Computed values

rhombohedral potassium bismuth sulfide (space group R-3m)
functional: HSE06 hybrid DFT
computed direct band gap: 2.46 eV
bandgap calculated with spin–orbit coupling (SOC): 1.55 eV
computed smallest direct gap including spin–orbit coupling (SOC): 1.85 eV
expt.: band gap 1.55 eV (powder, diffuse reflectance); KBiS2 (alloy, Fm-3m): band gap 1.23 eV (diffuse reflectance)